r2SCAN run on InAg2AsSe4 in Aem2, no. 39 finished: theoretical electronic band gap = 1.4 eV
HSE06 run on PuSrKBr6 in P-31c, no. 163 finished: theoretical electronic band gap = 3.5 eV
HSE12 run on InAuHf(110) surface in I4/mmm, no. 139, film thickness 9.5 Å finished: theoretical electronic band gap = 0.0 eV
HSE06 run on BeNa2GeAs2 in P3m1, no. 156 finished: theoretical electronic band gap = 1.6 eV
HSE06 run on C13H9N3O2 in P21 finished: theoretical electronic band gap = 2.7 eV
r²SCAN0 run on Rb2NbVS4 in P-6m2 finished: theoretical electronic band gap = 1.1 eV
r2SCAN run on Mg5BaP4 in P-3m1, no. 164, uniaxial strain ∥ [1-100]: +1.5% finished: theoretical electronic band gap = 1.2 eV
HSE06 run on InBr2F in Immm, no. 71 finished: theoretical electronic band gap = 3.7 eV
HSE06 run on FeNdO3 perovskite (remark: 4f levels left out) finished: theoretical electronic band gap = 3.6 eV; vs measured: optical gap = 2.06 eV (orthorhombic)
HISS run on Ga5PAs3Sb(11-20) surface in R3m, no. 160, film thickness 6.1 Å finished: theoretical electronic band gap = 1.0 eV
r2SCAN run on InIr2Ca2Ge3 in Cm, no. 8 finished: theoretical electronic band gap = 0.0 eV
rVV10 run on ZrHf2S4Se2 in P3m1, no. 156 finished: theoretical electronic band gap = 0.6 eV
r²SCAN+D3(BJ) run on Sc3AsSe3Te3 in R3m, no. 160 finished: theoretical electronic band gap = 0.4 eV
HSE06 run on Sr3SiO(001) surface in Pnma, no. 62, film thickness 10.6 Å finished: theoretical electronic band gap = 0.5 eV; vs measured: Sr3SiO (Pnma): optical gap = 0.84 eV (from a Tauc plot for a direct gap, at room temperature, by diffuse reflectance, on a pressed powder)
HSE06 run on ordered Mg0.5Zn0.5S in Pmc21, no. 26 finished: theoretical electronic band gap = 3.9 eV
r²SCAN+rVV10 run on UAsSe4 in P2/m finished: theoretical electronic band gap = 0.9 eV
HSE06 run on GdCeH2Cl4 in P-6m2, no. 187 finished: theoretical electronic band gap = 4.2 eV
r²SCAN+U run on CoNi3BaO8 in R-3m, no. 166 finished: theoretical electronic band gap = 0.0 eV
HSE06 run on TlAg2GaF6 in R-3 finished: theoretical electronic band gap = 4.5 eV
r2SCAN run on SiSe in Cmc21 finished: theoretical electronic band gap = 0.5 eV
HSE06 run on MgCd2Y3Au2Ag in Amm2, Amm2 order with 67% unlike pairs finished: theoretical electronic band gap = 0.0 eV
HSE06 run on BN in P63/mmc finished: theoretical electronic band gap = 4.8 eV; vs measured: band gap = 5.9 eV (hexagonal, direct)
r²SCAN+D4 run on MnAl2O4 spinel in Fd-3m finished: theoretical electronic band gap = 3.2 eV
r2SCAN run on Li13Ag3 in Pm-3m finished: theoretical electronic band gap = 0.0 eV